Calculated properties

r²SCAN+rVV10 predicts that O4SSn (space group P-1) has a volume per atom of 14.3 Å3/atom. In experiments on O4SSn (Pnma), the volume is 13.87 Å³/atom (diffraction).

DFT (PBEsol) predicts that the lead hafnium oxide Pb2HfO4 (space group I4/mmm) (at p = 15 GPa) has a volume per atom of 14.0 Å3/atom.

DFT (r2SCAN) gives the titanium molybdenum arsenide TiMoAs2 (space group Pmc21) a volume per atom of 16.7 Å3/atom.

r²SCAN+U gives T′-CuEu2O4 a volume per atom of 12.9 Å3/atom.

hybrid DFT (HSE06) gives the magnesium mercury zinc oxide Mg14HgZnO16 (space group P4/mmm) a volume per atom of 9.7 Å3/atom.

r²SCAN+rVV10 gives the strontium calcium lead chloride SrCaPb2Cl8 (space group P2/m) a volume per atom of 30.5 Å3/atom.

PET-OMat-S (machine-learned potential) gives CaC2N2Se2 (space group C2/c) (+3.6% uniaxial strain along [010]) a volume per atom of 19.6 Å3/atom.

MACE-MPA-0 (machine-learned potential) predicts that W4Ti3 (space group R3m) has a volume per atom of 16.1 Å3/atom.

MACE-MPA-0 (machine-learned potential) gives Nb2VN3 (space group Cm) (+1.2% uniaxial strain along [100]) a volume per atom of 10.2 Å3/atom.

rev-vdW-DF2 predicts that Cl2OW (space group C2/m) has a volume per atom of 19.1 Å3/atom.

DFT (r2SCAN) predicts that BaCoZn3 intermetallic (space group Pm-3m) has a volume per atom of 21.1 Å3/atom.

HSE12 gives the palladium germanide Pd8Ge (space group I4/mmm) a volume per atom of 14.7 Å3/atom.